{"formula": "HfNb5", "sg": "Cmmm", "xc": "DFT-r2SCAN", "remark": "metallic, and in good metals electrons carry most of the heat", "Pugh ratio (K/G)": 5.64, "longitudinal wave velocity [km/s]": 4.52, "transverse speed of sound [km/s]": 1.71, "average acoustic velocity [km/s]": 1.94, "TD [K]": 218, "glass limit of κ_lat [W m-1 K-1]": 0.63}
{"formula": "YAuGe", "sg": "P-62m", "xc": "DFT-r2SCAN", "remark": "metallic, and in good metals electrons carry most of the heat", "Pugh ratio (K/G)": 1.96, "longitudinal wave velocity [km/s]": 4.19, "transverse speed of sound [km/s]": 2.31, "average acoustic velocity [km/s]": 2.57, "TD [K]": 280, "glass limit of κ_lat [W m-1 K-1]": 0.66, "experiment": "YAuGe (P63mc): Debye temperature 289 K (calorimetric, T^3 term of the low-temperature specific heat)"}
{"formula": "Na9Sn4", "sg": "P63/mmc", "xc": "DFT-r2SCAN", "remark": "metallic, and in good metals electrons carry most of the heat", "Pugh ratio (K/G)": 1.77, "longitudinal wave velocity [km/s]": 3.32, "transverse speed of sound [km/s]": 1.89, "average acoustic velocity [km/s]": 2.10, "TD [K]": 206, "glass limit of κ_lat [W m-1 K-1]": 0.43}
{"formula": "Sc2PdAl", "sg": "P4/mmm", "xc": "DFT-r2SCAN", "remark": "metallic, and in good metals electrons carry most of the heat", "Pugh ratio (K/G)": 2.18, "longitudinal wave velocity [km/s]": 5.62, "transverse speed of sound [km/s]": 3.00, "average acoustic velocity [km/s]": 3.35, "TD [K]": 376, "glass limit of κ_lat [W m-1 K-1]": 0.92}
{"formula": "Li3FeO4", "sg": "P2/c", "xc": "r2SCAN+U", "Pugh ratio (K/G)": 1.34, "longitudinal wave velocity [km/s]": 7.58, "transverse speed of sound [km/s]": 4.63, "average acoustic velocity [km/s]": 5.11, "TD [K]": 756, "glass limit of κ_lat [W m-1 K-1]": 2.3}
{"formula": "Na2SnF6", "sg": "P4_2/mnm", "xc": "DFT-r2SCAN", "Pugh ratio (K/G)": 2.32, "longitudinal wave velocity [km/s]": 4.23, "transverse speed of sound [km/s]": 2.21, "average acoustic velocity [km/s]": 2.48, "TD [K]": 304, "glass limit of κ_lat [W m-1 K-1]": 0.82}
{"formula": "Ba3Y2MoO9", "sg": "P-3m1", "xc": "DFT-r2SCAN", "Pugh ratio (K/G)": 1.82, "longitudinal wave velocity [km/s]": 6.17, "transverse speed of sound [km/s]": 3.47, "average acoustic velocity [km/s]": 3.86, "TD [K]": 461, "glass limit of κ_lat [W m-1 K-1]": 1.2}
{"formula": "Ba4IrGa3", "sg": "Pmm2", "xc": "DFT-r2SCAN", "remark": "metallic, and in good metals electrons carry most of the heat", "Pugh ratio (K/G)": 2.50, "longitudinal wave velocity [km/s]": 2.63, "transverse speed of sound [km/s]": 1.35, "average acoustic velocity [km/s]": 1.51, "TD [K]": 139, "glass limit of κ_lat [W m-1 K-1]": 0.29}
{"formula": "ordered In0.25Ga0.75N", "sg": "P3m1", "xc": "DFT-r2SCAN", "Pugh ratio (K/G)": 1.94, "longitudinal wave velocity [km/s]": 6.83, "transverse speed of sound [km/s]": 3.78, "average acoustic velocity [km/s]": 4.21, "TD [K]": 542, "glass limit of κ_lat [W m-1 K-1]": 1.5}
{"formula": "RhPd2Ga8", "sg": "C2/m", "xc": "DFT-r2SCAN", "remark": "metallic, and in good metals electrons carry most of the heat", "Pugh ratio (K/G)": 3.24, "longitudinal wave velocity [km/s]": 4.18, "transverse speed of sound [km/s]": 1.96, "average acoustic velocity [km/s]": 2.20, "TD [K]": 259, "glass limit of κ_lat [W m-1 K-1]": 0.70}
{"formula": "Pt3AlO8", "sg": "R-3m", "xc": "r2SCAN+rVV10", "remark": "metallic, and in good metals electrons carry most of the heat", "Pugh ratio (K/G)": 1.83, "longitudinal wave velocity [km/s]": 4.11, "transverse speed of sound [km/s]": 2.31, "average acoustic velocity [km/s]": 2.57, "TD [K]": 341, "glass limit of κ_lat [W m-1 K-1]": 0.96}
{"formula": "Ca2CrTiO6", "sg": "P21/c", "xc": "r2SCAN+U", "Pugh ratio (K/G)": 1.74, "longitudinal wave velocity [km/s]": 8.98, "transverse speed of sound [km/s]": 5.12, "average acoustic velocity [km/s]": 5.69, "TD [K]": 766, "glass limit of κ_lat [W m-1 K-1]": 2.2}
{"formula": "MnTa2Se4", "sg": "C2/m", "xc": "DFT-r2SCAN", "remark": "metallic, and in good metals electrons carry most of the heat", "Pugh ratio (K/G)": 1.90, "longitudinal wave velocity [km/s]": 4.01, "transverse speed of sound [km/s]": 2.23, "average acoustic velocity [km/s]": 2.48, "TD [K]": 271, "glass limit of κ_lat [W m-1 K-1]": 0.63}
{"formula": "SrCu2GaAl2", "sg": "Cmcm", "xc": "DFT-r2SCAN", "remark": "metallic, and in good metals electrons carry most of the heat", "Pugh ratio (K/G)": 1.43, "longitudinal wave velocity [km/s]": 5.38, "transverse speed of sound [km/s]": 3.24, "average acoustic velocity [km/s]": 3.58, "TD [K]": 406, "glass limit of κ_lat [W m-1 K-1]": 0.96}
{"formula": "SrBi4Cu3O12", "sg": "Im-3", "xc": "DFT-r2SCAN", "remark": "metallic, and in good metals electrons carry most of the heat", "Pugh ratio (K/G)": 2.46, "longitudinal wave velocity [km/s]": 5.29, "transverse speed of sound [km/s]": 2.72, "average acoustic velocity [km/s]": 3.04, "TD [K]": 382, "glass limit of κ_lat [W m-1 K-1]": 1.1}
{"formula": "SrRuIrP2", "sg": "I-4m2", "xc": "DFT-r2SCAN", "remark": "metallic, and in good metals electrons carry most of the heat", "Pugh ratio (K/G)": 2.25, "longitudinal wave velocity [km/s]": 4.61, "transverse speed of sound [km/s]": 2.43, "average acoustic velocity [km/s]": 2.72, "TD [K]": 305, "glass limit of κ_lat [W m-1 K-1]": 0.75}
{"formula": "YPdPtAl", "sg": "P6_3mc", "xc": "DFT-r2SCAN", "remark": "metallic, and in good metals electrons carry most of the heat", "Pugh ratio (K/G)": 2.80, "longitudinal wave velocity [km/s]": 4.45, "transverse speed of sound [km/s]": 2.19, "average acoustic velocity [km/s]": 2.46, "TD [K]": 276, "glass limit of κ_lat [W m-1 K-1]": 0.70}
{"formula": "Li4RhH5", "sg": "I4/mmm", "xc": "DFT-r2SCAN", "remark": "metallic, and in good metals electrons carry most of the heat", "Pugh ratio (K/G)": 1.38, "longitudinal wave velocity [km/s]": 6.01, "transverse speed of sound [km/s]": 3.65, "average acoustic velocity [km/s]": 4.03, "TD [K]": 594, "glass limit of κ_lat [W m-1 K-1]": 1.8}
{"formula": "Mn13Fe3", "sg": "Amm2", "xc": "DFT-r2SCAN", "remark": "metallic, and in good metals electrons carry most of the heat", "Pugh ratio (K/G)": 1.50, "longitudinal wave velocity [km/s]": 5.01, "transverse speed of sound [km/s]": 2.98, "average acoustic velocity [km/s]": 3.30, "TD [K]": 409, "glass limit of κ_lat [W m-1 K-1]": 1.1}
{"formula": "Nb2VFe5B2", "sg": "P4/mbm", "xc": "DFT-r2SCAN", "remark": "metallic, and in good metals electrons carry most of the heat", "Pugh ratio (K/G)": 1.34, "longitudinal wave velocity [km/s]": 6.74, "transverse speed of sound [km/s]": 4.12, "average acoustic velocity [km/s]": 4.55, "TD [K]": 609, "glass limit of κ_lat [W m-1 K-1]": 1.7}
{"formula": "Ta5GaB2", "sg": "I4/mcm", "xc": "DFT-r2SCAN", "remark": "metallic, and in good metals electrons carry most of the heat", "Pugh ratio (K/G)": 1.51, "longitudinal wave velocity [km/s]": 5.54, "transverse speed of sound [km/s]": 3.28, "average acoustic velocity [km/s]": 3.64, "TD [K]": 446, "glass limit of κ_lat [W m-1 K-1]": 1.1}
{"formula": "La2RuCu", "sg": "Amm2", "xc": "DFT-r2SCAN", "remark": "metallic, and in good metals electrons carry most of the heat", "Pugh ratio (K/G)": 4.68, "longitudinal wave velocity [km/s]": 3.08, "transverse speed of sound [km/s]": 1.26, "average acoustic velocity [km/s]": 1.42, "TD [K]": 147, "glass limit of κ_lat [W m-1 K-1]": 0.38}
{"formula": "ScAl3C3", "sg": "P6_3/mmc", "xc": "DFT-r2SCAN", "Pugh ratio (K/G)": 1.18, "longitudinal wave velocity [km/s]": 10.7, "transverse speed of sound [km/s]": 6.74, "average acoustic velocity [km/s]": 7.41, "TD [K]": 975, "glass limit of κ_lat [W m-1 K-1]": 2.6}
{"formula": "TaPd2Au6", "sg": "C2/m", "xc": "DFT-r2SCAN", "remark": "metallic, and in good metals electrons carry most of the heat", "Pugh ratio (K/G)": 4.61, "longitudinal wave velocity [km/s]": 3.53, "transverse speed of sound [km/s]": 1.45, "average acoustic velocity [km/s]": 1.64, "TD [K]": 190, "glass limit of κ_lat [W m-1 K-1]": 0.54}
{"formula": "SrAlNbO5", "sg": "C2/c", "xc": "DFT-r2SCAN", "Pugh ratio (K/G)": 2.04, "longitudinal wave velocity [km/s]": 6.78, "transverse speed of sound [km/s]": 3.69, "average acoustic velocity [km/s]": 4.12, "TD [K]": 518, "glass limit of κ_lat [W m-1 K-1]": 1.4}
{"formula": "Sr8PdN4", "sg": "R-3m", "xc": "r2SCAN+rVV10", "remark": "metallic, and in good metals electrons carry most of the heat", "Pugh ratio (K/G)": 2.00, "longitudinal wave velocity [km/s]": 3.77, "transverse speed of sound [km/s]": 2.07, "average acoustic velocity [km/s]": 2.31, "TD [K]": 227, "glass limit of κ_lat [W m-1 K-1]": 0.48}
{"formula": "Sr2MgPd3As4", "sg": "P-4m2", "xc": "DFT-r2SCAN", "remark": "metallic, and in good metals electrons carry most of the heat", "Pugh ratio (K/G)": 2.61, "longitudinal wave velocity [km/s]": 4.36, "transverse speed of sound [km/s]": 2.19, "average acoustic velocity [km/s]": 2.46, "TD [K]": 267, "glass limit of κ_lat [W m-1 K-1]": 0.65}
{"formula": "Co4Ni8Pt", "sg": "C2/m", "xc": "DFT-r2SCAN", "remark": "metallic, and in good metals electrons carry most of the heat", "Pugh ratio (K/G)": 2.48, "longitudinal wave velocity [km/s]": 5.66, "transverse speed of sound [km/s]": 2.90, "average acoustic velocity [km/s]": 3.25, "TD [K]": 435, "glass limit of κ_lat [W m-1 K-1]": 1.3}
{"formula": "Mn(SO4)2", "sg": "R3", "xc": "r2SCAN+U", "Pugh ratio (K/G)": 1.34, "longitudinal wave velocity [km/s]": 5.70, "transverse speed of sound [km/s]": 3.49, "average acoustic velocity [km/s]": 3.85, "TD [K]": 499, "glass limit of κ_lat [W m-1 K-1]": 1.3}
{"formula": "LaRh(BO3)2", "sg": "R-3", "xc": "DFT-r2SCAN", "Pugh ratio (K/G)": 3.51, "longitudinal wave velocity [km/s]": 6.55, "transverse speed of sound [km/s]": 2.97, "average acoustic velocity [km/s]": 3.35, "TD [K]": 444, "glass limit of κ_lat [W m-1 K-1]": 1.4}
{"formula": "Sn2TeSe", "sg": "R-3m", "xc": "r2SCAN+rVV10", "remark": "metallic, and in good metals electrons carry most of the heat", "Pugh ratio (K/G)": 1.58, "longitudinal wave velocity [km/s]": 3.84, "transverse speed of sound [km/s]": 2.25, "average acoustic velocity [km/s]": 2.49, "TD [K]": 241, "glass limit of κ_lat [W m-1 K-1]": 0.49}
{"formula": "Ag2InAlSe4", "sg": "I-4", "xc": "r2SCAN+rVV10", "Pugh ratio (K/G)": 4.17, "longitudinal wave velocity [km/s]": 3.73, "transverse speed of sound [km/s]": 1.59, "average acoustic velocity [km/s]": 1.80, "TD [K]": 181, "glass limit of κ_lat [W m-1 K-1]": 0.44}